- IrRb2Br2F4 in #139: r2SCAN meta-GGA energy above hull 30 meV/atom, cohesive energy 3.61 eV/atom, density 4.86 g/cm³, formation energy with spin-orbit coupling -1.982 eV/atom
- AgLaCa2S4 in #10: r2SCAN meta-GGA energy above hull 80 meV/atom, cohesive energy 4.82 eV/atom, density 4.00 g/cm³
- C8H18N3S3V in #4: r2SCAN+rVV10 energy above hull 168 meV/atom, cohesive energy 4.18 eV/atom, density 1.62 g/cm³
- Ti2Mn2CoRhSi2 in P-4m2: r2SCAN meta-GGA energy above hull 83 meV/atom, cohesive energy 5.04 eV/atom, density 7.32 g/cm³
- V3CaO8 in #12: r2SCAN+U energy above hull 16 meV/atom, density 3.34 g/cm³
- VFr2As2 in #72: r2SCAN+rVV10 energy above hull 0.0 meV/atom, density 5.84 g/cm³, formation energy with spin-orbit coupling -0.622 eV/atom
- V2Ho5O12 in #2: r2SCAN+U (remark: 4f levels left out) energy above hull 7 meV/atom, density 7.83 g/cm³, net moment without 4f moments 0.00 μB per formula unit
- Ni2K3O4 in #11: r2SCAN+U energy above hull 0.0 meV/atom, density 3.45 g/cm³
- Sn3S2I2 in #12: r2SCAN+rVV10 energy above hull 62 meV/atom, cohesive energy 3.25 eV/atom, density 5.07 g/cm³, formation energy with spin-orbit coupling -0.455 eV/atom
- MnMg2O3 in #164: r2SCAN+U energy above hull 15 meV/atom, density 4.25 g/cm³
- Cu2O5Se in #15: r2SCAN+U energy above hull 63 meV/atom, density 5.11 g/cm³
- lithium yttrium borohydride (LiY(BH4)4) in #111: r2SCAN+rVV10 energy above hull 15 meV/atom, cohesive energy 3.44 eV/atom, density 1.24 g/cm³
- MgBiKBr6 in #149: r2SCAN+rVV10 energy above hull 21 meV/atom, cohesive energy 2.95 eV/atom, density 4.09 g/cm³, formation energy with spin-orbit coupling -1.329 eV/atom
- RaH2 in #194: r2SCAN meta-GGA energy above hull 21 meV/atom, cohesive energy 2.56 eV/atom, density 6.66 g/cm³, formation energy with spin-orbit coupling -0.517 eV/atom
- PuNpTlO6 in #12: r2SCAN+U energy above hull 149 meV/atom, density 7.47 g/cm³
- Rb2LiIrH6 in P-3m1: r2SCAN meta-GGA energy above hull 0.0 meV/atom, cohesive energy 2.94 eV/atom, density 4.11 g/cm³, formation energy with spin-orbit coupling -0.522 eV/atom
- Mg4Sr5 in #12: r2SCAN meta-GGA energy above hull 89 meV/atom, cohesive energy 1.74 eV/atom, density 2.36 g/cm³
- PbK3Rb3I8 in #166: r2SCAN+rVV10 energy above hull 17 meV/atom, cohesive energy 2.83 eV/atom, density 3.69 g/cm³, formation energy with spin-orbit coupling -1.472 eV/atom
- CsSb4O6Cl in P6/mmm: r2SCAN+rVV10 energy above hull 76 meV/atom, cohesive energy 4.05 eV/atom, density 4.59 g/cm³, formation energy with spin-orbit coupling -1.512 eV/atom
- CoCd2Na3O6 in #12: r2SCAN+U energy above hull 66 meV/atom, density 5.28 g/cm³
- K2Ni3Se4 in Fddd: r2SCAN meta-GGA energy above hull 0.0 meV/atom, cohesive energy 3.61 eV/atom, density 4.51 g/cm³
- Zn2MgO3 in #44: r2SCAN meta-GGA energy above hull 47 meV/atom, cohesive energy 4.23 eV/atom, density 4.76 g/cm³
- C15H19NO4S in #4: r2SCAN+rVV10 energy above hull 153 meV/atom, cohesive energy 4.76 eV/atom, density 1.43 g/cm³
- InSr3As3 in #62: r2SCAN+rVV10 energy above hull 0.0 meV/atom, cohesive energy 3.74 eV/atom, density 4.89 g/cm³
- VCaAs2O7 in #14: r2SCAN+U energy above hull 59 meV/atom, density 3.82 g/cm³
- UAlBa2O6 in #225: r2SCAN+U energy above hull 0.0 meV/atom, density 7.56 g/cm³
- lithium tetrachlorogallate (LiGaCl4) in #82: r2SCAN+rVV10 energy above hull 6 meV/atom, cohesive energy 3.31 eV/atom, density 2.43 g/cm³
- strontium magnesium molybdate (Sr2MgMoO6) in #14: r2SCAN meta-GGA energy above hull 0.0 meV/atom, cohesive energy 5.70 eV/atom, density 5.28 g/cm³
- TlIO3 in R3m: r2SCAN meta-GGA energy above hull 0.0 meV/atom, cohesive energy 2.93 eV/atom, density 6.79 g/cm³, formation energy with spin-orbit coupling -0.508 eV/atom [lab value: density = 6.8 g/cm³ (trigonal), formation enthalpy = -0.5542 eV/atom (298.15 K, evaluated thermochemical data)]
- CsLaHgI6 in C2: r2SCAN+rVV10 energy above hull 86 meV/atom, cohesive energy 2.83 eV/atom, density 4.55 g/cm³, formation energy with spin-orbit coupling -1.213 eV/atom
- K3Ni2Cl7 in I4/mmm: r2SCAN+U energy above hull 21 meV/atom, density 2.75 g/cm³
- Rb2Pa(PO4)2 in P-3: r2SCAN meta-GGA energy above hull 0.0 meV/atom, cohesive energy 5.69 eV/atom, density 4.06 g/cm³, formation energy with spin-orbit coupling -2.819 eV/atom